First-principles data

r2SCAN gives GdMg3 (space group No. 225) a largest spin moment within a sphere of 7.43 μB.
PBE0 gives the Si_Hf–Y_Hf pair in hafnon (HfSiO4) (remark: the host may rearrange around Si_Hf–Y_Hf(+1)) a transition level above valence band (+1/0) of 0.98 eV.
HSE06 predicts that HfTe3 (space group No. 63) has a computed band gap of 0.00 eV.
r²SCAN with HSE06 band edges gives the P_Si defect in SrHfSi3O9 (space group No. 188) a transition level above valence band (+1/-1) of 5.04 eV and a transition level below conduction band (+1/-1) of 1.51 eV.
r²SCAN+rVV10 predicts that Pd(111) on LiCl(110) (rock salt structure) has a spacing of 2.45 Å.
PET-MAD-S 1.6 (machine-learned potential) predicts that PdAuSn8 (space group P2/c) (2 + 2 superlattice) has a bulk modulus of 55 GPa.
r²SCAN+rVV10 gives BaLaS2F (space group No. 129) a formation energy of -2.96 eV/atom.
r²SCAN with spin–orbit coupling predicts that Sr2Ta2O7 (space group No. 12) has a valence spin splitting of 0.00 meV, a valence spin splitting coefficient α of 0.00 eV Å, a conduction spin splitting of 0.00 meV and a conduction spin splitting coefficient α of 0.00 eV Å.
r2SCAN gives Sr2CuSn3 (space group No. 69) an elastic constant (C11) of 109 GPa, an elastic constant (C12) of 14.2 GPa, an elastic constant (C13) of 42.8 GPa, an elastic constant (C22) of 64.1 GPa, an elastic constant (C23) of 12.4 GPa and an elastic constant (C33) of 116 GPa.
r2SCAN predicts that Na2GeO3 (space group No. 36) has a highest polar longitudinal frequency of 868 cm-1.
HSE06 predicts that Rb2Na2AuBr2Cl (space group No. 10) has a density of 3.608 g/cm³, a mean distance to the nearest neighbour of 3.205 Å, a lattice constant a of 8.091 Å, a lattice constant b of 4.564 Å, a lattice constant c of 8.105 Å and a β of the conventional cell of 110.5 °.
r2SCAN predicts that Ti6Ga2C (space group No. 225) has a field gradient Vzz (Ti) of -8.64 ×10²¹ V/m², a field gradient's asymmetry (Ti) of 0.00, a quadrupole coupling size (Ti) of 51.6 MHz, a highest NQR line (Ti) of 11.1 MHz, a field gradient Vzz (Ga) of 0.00 ×10²¹ V/m² and a field gradient Vzz (C) of 0.00 ×10²¹ V/m².
r²SCAN+U predicts that Cu3Co4ZrO12 (space group No. 71) has an electrons per atom (filled shells, Cu 3d) of 9.1, a band centre from the Fermi level (filled shells, Cu 3d) of -4.44 eV, an electrons per atom (filled shells, Co 3d) of 7.1, a band centre from the Fermi level (filled shells, Co 3d) of -3.29 eV, an electrons per atom (filled shells, Zr 4d) of 1.7 and a band centre from the Fermi level (filled shells, Zr 4d) of -4.11 eV.
HSE06 predicts that the v_Bi defect in alpha-Bi2O3 (space group No. 14) (crystallographic site 4e, x/a = 0.02, y/b = 0.18, z/c = 0.36) has a transition level above valence band (+3/+2) of 0.12 eV and a transition level below conduction band (+3/+2) of 3.25 eV.
PBEsol gives TaVPt6 (space group No. 65) ((001)-plane biaxial strain: +0.8%) a lowest optical phonon at the zone centre (negative if imaginary) of 56.63 cm⁻¹.
r²SCAN+U+rVV10 predicts that CuIBr (space group P21/c) has a width of hyperbolic range of 2.59 eV and a mean interband ε2 from 800 to 2500 nm of 6.8.
r²SCAN+rVV10 and r²SCAN gives ramanite-(Rb) (RbB5O6(OH)4·2H2O) a largest longitudinal e of 0.10 C/m², a largest longitudinal d of 9.9 pC/N, a largest shear d of 15.6 pC/N, a largest longitudinal g of 281 mV m/N, a largest shear thickness coupling k2 of 3.1 % and a largest clamped film e31f of 0.16 C/m².
PBE0 predicts that the Mg_Hf–W_Hf pair in baddeleyite-type HfO2 has a transition level above valence band (0/-1) of 3.67 eV, a transition level above valence band (-1/-2) of 4.38 eV and a transition level above valence band (-2/-3) of 5.75 eV.
In the lab, BaAg2GeS4 (I-42m) shows a volume of 23.36 Å³/atom (diffraction). r2SCAN predicts that BaAg2GeS4 (space group I-42m) has a volume of 23.7 Å³/atom.
LDA gives TiNiGe (space group No. 189) a density of states within about 0.2 eV of the Fermi level of 0.684 states/eV per atom.
r2SCAN predicts that HfMoGa2 (space group No. 62) has a mean Bader basin volume (Hf) of 14.6 Å³, a mean Bader basin volume (Mo) of 18.4 Å³ and a mean Bader basin volume (Ga) of 16.8 Å³.
r2SCAN gives W45B32Ta23 glass (remark: a learned potential made the glass; this method failed its lab check) a total thermal conductivity at 300 K of 4.71 W/(m K), an electronic thermal conductivity at 300 K of 4.19 W/(m K) and a vibrational thermal conductivity at 300 K of 0.52 W/(m K).
r2SCAN gives La3Mg2Au3Al (space group Amm2) a field gradient Vzz (Mg) of 0.53 ×10²¹ V/m², a field gradient's asymmetry (Mg) of 0.29, a quadrupole coupling size (Mg) of 2.53 MHz, a highest NQR line (Mg) of 0.748 MHz, a field gradient Vzz (Al) of 0.45 ×10²¹ V/m² and a field gradient's asymmetry (Al) of 0.48.
r2SCAN predicts that Sc2TiO5 (space group Cmc21) has a nearest neighbours (Ti–O) of 1.83 Å and a nearest neighbours (Sc–O) of 1.99 Å.